Simulation summary

formula; symmetry; system; experiment; method; remark; result
monoclinic C2H3KS3; P2_1/c, no. 14; -; -; r2SCAN+rVV10; -; "in-plane electron mass 2.3 m₀; electron density-of-states effective mass 7.2 m₀; NC (300 K) 4.9e+20 cm^-3; energy distance from the lowest conduction band to the next 0.00 eV; hole mass 12 m₀; effective mass of holes within the layers 23 m₀"
tetragonal Bi4PY5; I4/m, no. 87; -; -; r2SCAN+rVV10; -; "absorption cross section per unit volume of a small sphere in water from 400 to 700 nm 12 μm²/μm³; absorption cross section per unit volume of a small sphere in water from 700 to 1350 nm 4.6 μm²/μm³"
tetragonal CInTi2Y; P4/mmm, no. 123; -; -; DFT (r2SCAN); without LO-TO splitting; ω_max(Γ) 594 cm-1
MgAg4Sb; C2/m; -; -; DFT (r2SCAN); -; ρλ along the worst axis 24.3 ×10⁻¹⁶ Ω m²
tetragonal Pd3Pt4W; I4/mmm, no. 139; -; -; DFT (r2SCAN); -; "W 5d PDOS at EF (states/eV/W atom) 0.86; Pd 4d PDOS at EF (states/eV/Pd atom) 0.59; Pt 5d PDOS at EF (states/eV/Pt atom) 0.45"
InGa4Bi; F-43m; -; -; DFT (r2SCAN); -; "EFG Vzz (In) 0.00 ×10²¹ V/m²; EFG Vzz (Ga) -2.43 ×10²¹ V/m²; Ga-site field-gradient asymmetry parameter 0.00; magnitude of e²qQ/h at the Ga site 10.0 MHz; highest-frequency Ga NQR line 5.02 MHz; EFG Vzz (Bi) 0.00 ×10²¹ V/m²"
fcc cobalt metal; -; at 600 K; -; DFT (r2SCAN); -; "median mean free path of heat carriers 11 nm; median group speed of heat-conducting phonon modes 2.8 km/s; thermal-conductivity-weighted median phonon lifetime 3.4 ps"
film of CdTe (110) on CaF2 (110); -; -; -; r2SCAN+rVV10; -; "work of separation (WoS) 0.252 J/m2; minimum interfacial distance 2.35 Å; interface dipole (ID) 1.49 eV"
orthorhombic Cu2O3Sr; Cmmm, no. 65; (111)-oriented surface, terminated by O over Cu; -; DFT (r2SCAN); -; O surface-atom displacement along the outward normal, referenced to the slab center -0.24 Å
monoclinic As2MnO8Sr; C2/m, no. 12; -; -; r2SCAN+U; -; computed Eg 2.2 eV
cubic As3Ti4; I-43d, no. 220; -; -; DFT (r2SCAN); -; "R(450 nm) 42 %; R(550 nm) 42 %; R(633 nm) 52 %; R(650 nm) 54 %"
monoclinic Al2Cu2SeTe3; C2, no. 5; -; -; r2SCAN and r2SCAN+rVV10; -; total (electronic + ionic) dielectric constant 10
orthorhombic Ga2InN3; Cmc2_1, no. 36; -; -; hybrid DFT (HSE06); -; computed Eg 2.2 eV
LaNiAgGa2; P4/nmm; -; -; DFT (r2SCAN); -; "L* 80; a* 4; yellowness (b*) 9; C* 10"
cubic BBi (boron bismuthide); F-43m, no. 216; -; -; r2SCAN+rVV10; -; ΔEf 0.8 eV/atom
BaFe2(SeO3)4; P2/c; -; -; r2SCAN+U; -; ΔEf -1.5 eV/atom
tetragonal CaHfPt2Ti; I-4m2, no. 119; -; -; DFT (r2SCAN); -; "EFG Vzz (Ca) 1.64 ×10²¹ V/m²; Ca-site field-gradient asymmetry parameter 0.00; magnitude of e²qQ/h at the Ca site 1.62 MHz; highest-frequency Ca NQR line 0.346 MHz; Hf-site field-gradient asymmetry parameter 0.00"
orthorhombic NbW2; Cmme, no. 67; -; -; DFT (PBEsol); -; "electronic DOS in a window of about ±0.2 eV centered on the Fermi energy 0.482 states/eV per atom; intraband plasma frequency ωp (isotropic average) 6.586 eV; directionally averaged resistivity–mean free path product 9.275 10⁻¹⁶ Ω m²"
GaAl5As2Sb4; P3m1; neutral As vacancy (site 2 of 2), 48-atom cell, from the pure elements; -; DFT (PBEsol); -; formation energy E_f 3.6 eV
cadmoselite (cadmium(II) selenide); -; Li_Cd, in the growth that favours it most; -; r2SCAN+rVV10 with HSE06 band edges; -; formation energy with the Fermi level at midgap 0.37 eV
hexagonal C2MgSnTi4; P-6m2, no. 187; -; -; DFT (r2SCAN); -; Fermi-level DOS including spin-orbit effects 0.35 per eV per atom
film of Pt (110) on La2Hf2O7 (110); -; -; -; r2SCAN+rVV10; -; "minimum interfacial distance 2.03 Å; interface dipole (ID) 2.01 eV"
tetragonal Bi2O2Te (bismuth oxytelluride); I4/mmm, no. 139; Br_Te, 1 in 5; -; DFT (PBEsol); -; electronic DOS in a window of about ±0.4 eV centered on the Fermi energy 0.130 states/eV per atom
monoclinic AgIn; P2_1/m, no. 11; -; -; DFT (r2SCAN); -; "hyperbolic bandwidth 0.00 eV; interband ε2 averaged over 800–2500 nm 53"
tetragonal AuPdSb; I4mm, no. 107; -; -; DFT (r2SCAN); -; "electron occupation of the 5p subshell per antimony atom 3.3; Sb 5p-band center vs. EF (occupied states) -4.28 eV"
Ta2O5 (110) grown on RbCl (100); -; -; -; r2SCAN+rVV10 with HSE06 band edges; -; "VBO (Ta2O5 relative to RbCl) 1.00 eV; CBO (Ta2O5 relative to RbCl) -0.605 eV"
Mg4Au5Ge; P4/mmm; -; -; DFT (r2SCAN); -; "Im ε_inter at ħω = 0.5 eV 107; Im ε_inter at ħω = 0.75 eV 72; Im ε_inter at ħω = 1 eV 45; Im ε_inter at ħω = 1.25 eV 45; Im ε_inter at ħω = 1.5 eV 35; Im ε_inter at ħω = 2 eV 18"
orthorhombic ordered CdSe0.25S0.75; Pmn2_1, no. 31; -; CdSe0.25S0.75 (alloy, P63mc): refractive index = 2.32 (film, transmission); DFT (r2SCAN); -; "n (E ∥ a) 2.366; refractive index for polarisation parallel to the b-axis 2.367; refractive index nc (E ∥ c) 2.385"
hexagonal As2HfMn; P-6m2, no. 187; -; -; DFT (r2SCAN); -; "magnitude of e²qQ/h at the Mn site 7.07 MHz; highest-frequency Mn NQR line 2.12 MHz"
orthorhombic CaEr2S4 (calcium erbium sulfide); Pnma, no. 62; -; -; r2SCAN shifted to the HSE06 gap; -; "n∞ 2.36; ion-clamped dielectric constant 5.55; n(589 nm) 2.48; birefringence Δn at long wavelengths 0.077; refractive-index anisotropy at 589 nm 0.097; energy at which direct absorption first reaches 1 per micrometre 3.24 eV"
monoclinic ordered LaBr2.5Cl0.5; Pm, no. 6; -; -; hybrid DFT (HSE06); -; computed Eg 4.7 eV
triclinic C6H4ClN3; P-1, no. 2; at 1 GPa; -; HSE06+D3(BJ); -; me* 3.12 m₀